r²SCAN predicts that Al1 N3 O1 Si2 in P2_1/m, monoclinic has a V/N of 10.8 Å³ per atom. r²SCAN predicts that O4 Te3 Y4 in Amm2, orthorhombic has a V/N of 20.3 Å³ per atom. HISS predicts that Ba1 Hf2 O6 Pb1 in Cm, monoclinic has a V/N of 15.7 Å³ per atom. r²SCAN predicts that La2Cu2GeSi in P-6m2 has a V/N of 21.8 Å³ per atom. r²SCAN gives Hg3 S2 Te1 in Imm2, orthorhombic a V/N of 28.9 Å³ per atom. HSE06 predicts that Ba6 Ca2 Sr1 Zn3 in Cmm2, orthorhombic (+1.5% isotropic strain within the (001) plane) has a V/N of 46.9 Å³ per atom. rev-vdW-DF2 gives As1 In1 Te1 Zn1 in R3m, rhombohedral a V/N of 29.0 Å³ per atom. rMS-RPBEl gives Al2 Hf1 Mn3 in P4/mmm, tetragonal a V/N of 15.1 Å³ per atom. BEEF-vdW gives Al11 Ti5 in P4mm, tetragonal (+3.6% [110] uniaxial strain) a V/N of 16.2 Å³ per atom. r²SCAN gives a random alloy of SrTi0.5Ru0.5O3 in Pm-3m a V/N of 12.0 Å³ per atom. r²SCAN predicts that Na1 Sc1 Se2 in I-42d, tetragonal (remark: doubtful: it relaxed to a cell whose proportions differ from the given one's by over 8%) has a V/N of 30.5 Å³ per atom. r2SCAN0 predicts that Ba3 O4 Sr1 in R3m, rhombohedral has a V/N of 20.1 Å³ per atom. r²SCAN predicts that CaRhSn in P4/nmm has a V/N of 23.2 Å³ per atom. MACE-MPA-0+D3(BJ) (machine-learned potential) gives In1 N4 Sc3 in Pm-3m, cubic a V/N of 11.5 Å³ per atom. HSE06+D3 predicts that Po1 Se2 in C2/m, monoclinic has a V/N of 27.1 Å³ per atom. HSE06 gives Pd1 Zr1 in Cmcm, orthorhombic a V/N of 18.9 Å³ per atom. r²SCAN predicts that K1 Np2 Te6 in Immm, orthorhombic has a V/N of 35.6 Å³ per atom. r²SCAN gives Mo1 Ni8 V1 in P4/m, tetragonal (+1.6% [100] uniaxial strain) a V/N of 11.1 Å³ per atom. r²SCAN predicts that Ti3Ru4Al in R-3m has a V/N of 14.1 Å³ per atom. In the lab, unstrained BAs (F-43m) shows a volume of 13.63 Å³/atom (diffraction). GFN1-xTB (tight binding) predicts that c-BAs (+2% isotropic strain within the (110) plane) has a V/N of 13.5 Å³ per atom. r²SCAN predicts that Ba1 Be2 P2 in I4/mmm, tetragonal has a V/N of 18.1 Å³ per atom. HSE06 predicts that MoWO4 in P4/mmm has a V/N of 9.9 Å³ per atom. PBEsol predicts that Al1 Au3 in Pm-3m, cubic has a V/N of 16.5 Å³ per atom. EAM (force field) gives Ni1 Pt8 in I4/mmm, tetragonal a V/N of 14.5 Å³ per atom. r²SCAN gives As1 Co6 Mn5 in Immm, orthorhombic a V/N of 11.6 Å³ per atom. r2SCAN+rVV10 predicts that Zr2TiSe6 in C2/m has a V/N of 24.5 Å³ per atom. r²SCAN predicts that Al3 Hf1 Ir2 Ni1 Sc2 in Amm2, orthorhombic has a V/N of 16.5 Å³ per atom. r²SCAN gives TaNb3C4 in Cmmm a V/N of 11.2 Å³ per atom. r²SCAN predicts that Y2ZrN3 in C2/m has a V/N of 13.6 Å³ per atom. PBEsol predicts that Ag3 Cd2 Cu1 Ge2 S2 Te6 in P1, triclinic has a V/N of 27.7 Å³ per atom. r2SCAN+rVV10 gives Se1 Sn1 Th1 in P4/nmm, tetragonal a V/N of 26.3 Å³ per atom. r²SCAN gives Ga1 Ni3 Zn2 in P-3m1, trigonal a V/N of 11.7 Å³ per atom.